## Sc3CoCu2 in Cmmm
PBEsol+DMFT results
coefficient of the T-linear term in the electronic heat capacity: 12.960 mJ/(mol K²)

## c-boron nitride (BN)
r²SCAN, harmonic, at constant volume results
Cv (r2SCAN, harmonic, T = 298 K): 15.8 J/(mol K)
observed: heat capacity 16 J/(mol K) (at 300 K)

## BaAgAs2 in Cmcm
r²SCAN+rVV10 results
convex hull distance ΔE_hull: 38 meV atom⁻¹
energy of cohesion: 3.59 eV per atom
electronic density of states at the Fermi level N(EF): 0.32 per eV per atom
Sommerfeld constant without mass enhancement: 3.04 mJ/(mol K²)
mass per unit volume: 6.57 g/cc

## Ti2PS2 in C2/m
PBEsol+DMFT results
coefficient of the T-linear term in the electronic heat capacity: 6.935 mJ/(mol K²)

## Ca3Ni2O6 in I4/mmm
PBEsol+DMFT results
coefficient of the T-linear term in the electronic heat capacity: 66.81 mJ/(mol K²)

## Sc2HfCu3 in Cmmm
r²SCAN results
convex hull distance ΔE_hull: 34 meV atom⁻¹
energy of cohesion: 4.56 eV per atom
electronic density of states at the Fermi level N(EF): 0.76 per eV per atom
Sommerfeld constant without mass enhancement: 10.80 mJ/(mol K²)
mass per unit volume: 7.52 g/cc
DFT+SOC formation energy: -0.207 eV per atom

## SrSbF5 in Pbcm
r²SCAN results
heat capacity at constant volume (50 K): 42.0 J/(mol K)
heat capacity at constant volume (100 K): 87.5 J/(mol K)
heat capacity at constant volume (200 K): 135.1 J/(mol K)
heat capacity at constant volume (298 K): 154.0 J/(mol K)
heat capacity at constant volume (600 K): 168.7 J/(mol K)
heat capacity at constant volume (1000 K): 172.2 J/(mol K)

## BaYMg2Au4 in R-3m
r²SCAN results
convex hull distance ΔE_hull: 49 meV atom⁻¹
energy of cohesion: 3.63 eV per atom
electronic density of states at the Fermi level N(EF): 0.49 per eV per atom
Sommerfeld constant without mass enhancement: 9.12 mJ/(mol K²)
mass per unit volume: 9.21 g/cc
DFT+SOC formation energy: -0.738 eV per atom

## Ti2MoAu in P4/mmm
PBEsol+DMFT at 600 K with a fixed double counting results
minimum of the magnetic-ion character at the VBM and at the CBM (DMFT, 0 if gapless or if the gap is set by a wide band): 0.00 %
electronic heat capacity coefficient by DMFT: 8.88 mJ/(mol K²)

## La2Rh3InAs4 in P-4m2
r²SCAN results
convex hull distance ΔE_hull: 135 meV atom⁻¹
energy of cohesion: 4.73 eV per atom
electronic density of states at the Fermi level N(EF): 0.37 per eV per atom
Sommerfeld constant without mass enhancement: 8.8 mJ/(mol K²)
mass per unit volume: 8.36 g/cc

## Pr2CuO4 in I4/mmm
PBEsol+DMFT results
coefficient of the T-linear term in the electronic heat capacity: 2.961 mJ/(mol K²)

## BiIn2SbTe4 in P2/m
r²SCAN+rVV10 results
heat capacity at constant volume (50 K): 135.2 J/(mol K)
heat capacity at constant volume (100 K): 179.2 J/(mol K)
heat capacity at constant volume (200 K): 194.4 J/(mol K)
heat capacity at constant volume (298 K): 196.8 J/(mol K)
heat capacity at constant volume (600 K): 199.2 J/(mol K)
heat capacity at constant volume (1000 K): 199.2 J/(mol K)

## BaCo2Ge2 in I4/mmm
PBEsol+DMFT results
coefficient of the T-linear term in the electronic heat capacity: 5.220 mJ/(mol K²)

## Mg3Ga2 in Immm
r²SCAN results
convex hull distance ΔE_hull: 35 meV atom⁻¹
energy of cohesion: 2.29 eV per atom
electronic density of states at the Fermi level N(EF): 0.29 per eV per atom
Sommerfeld constant without mass enhancement: 3.45 mJ/(mol K²)
mass per unit volume: 3.52 g/cc

## double perovskite Cs2NaBiF6, element: F
r²SCAN, harmonic, at constant volume results
Cv (r2SCAN, harmonic, T = 298 K): 233 J/(mol K)

## double perovskite Nd2NiMnO6
r²SCAN+U, quasi-harmonic to first order, at constant pressure, with the electrons' part, if any results
constant-pressure heat capacity Cp at 300 K calculated with r2SCAN+U: 198 J/(mol K)

## TiV3Mo4 in P4/mmm
r²SCAN results
convex hull distance ΔE_hull: 40 meV atom⁻¹
energy of cohesion: 5.24 eV per atom
electronic density of states at the Fermi level N(EF): 1.05 per eV per atom
Sommerfeld constant without mass enhancement: 19.76 mJ/(mol K²)
mass per unit volume: 8.31 g/cc

## ScCuGe in P-62m
r²SCAN results
convex hull distance ΔE_hull: 0.0 meV atom⁻¹
energy of cohesion: 4.64 eV per atom
electronic density of states at the Fermi level N(EF): 0.15 per eV per atom
Sommerfeld constant without mass enhancement: 1.05 mJ/(mol K²)
mass per unit volume: 6.23 g/cc

## Mg14VSn in Amm2
r²SCAN results
convex hull distance ΔE_hull: 60 meV atom⁻¹
energy of cohesion: 1.98 eV per atom
electronic density of states at the Fermi level N(EF): 0.36 per eV per atom
Sommerfeld constant without mass enhancement: 13.6 mJ/(mol K²)
mass per unit volume: 2.42 g/cc
DFT+SOC formation energy: 0.011 eV per atom

## LaAgIn2 in Cmcm
r²SCAN results
convex hull distance ΔE_hull: 16 meV atom⁻¹
energy of cohesion: 3.40 eV per atom
electronic density of states at the Fermi level N(EF): 0.56 per eV per atom
Sommerfeld constant without mass enhancement: 5.24 mJ/(mol K²)
mass per unit volume: 7.55 g/cc

## Na2SrBiF8 in Pmmm
r²SCAN results
convex hull distance ΔE_hull: 80 meV atom⁻¹
energy of cohesion: 4.07 eV per atom
electronic density of states at the Fermi level N(EF): 0.20 per eV per atom
Sommerfeld constant without mass enhancement: 5.6 mJ/(mol K²)
mass per unit volume: 4.78 g/cc
DFT+SOC formation energy: -2.916 eV per atom

## CrFeCoGe in Imm2
r²SCAN results
convex hull distance ΔE_hull: 166 meV atom⁻¹
energy of cohesion: 4.14 eV per atom
electronic density of states at the Fermi level N(EF): 0.39 per eV per atom
Sommerfeld constant without mass enhancement: 3.68 mJ/(mol K²)
mass per unit volume: 8.43 g/cc

## tetragonal spinel lithium zinc niobate (LiZnNbO4)
r²SCAN results
S_vib(50 K): 7.0 J/(mol K)
S_vib(100 K): 30.1 J/(mol K)
S_vib(200 K): 84.0 J/(mol K)
S_vib(298 K): 131.6 J/(mol K)
S_vib(600 K): 236.6 J/(mol K)
S_vib(1000 K): 321.3 J/(mol K)

## Ti4TaMn in C2/m
r²SCAN results
convex hull distance ΔE_hull: 40 meV atom⁻¹
energy of cohesion: 4.99 eV per atom
electronic density of states at the Fermi level N(EF): 0.74 per eV per atom
Sommerfeld constant without mass enhancement: 10.44 mJ/(mol K²)
mass per unit volume: 7.47 g/cc
DFT+SOC formation energy: -0.009 eV per atom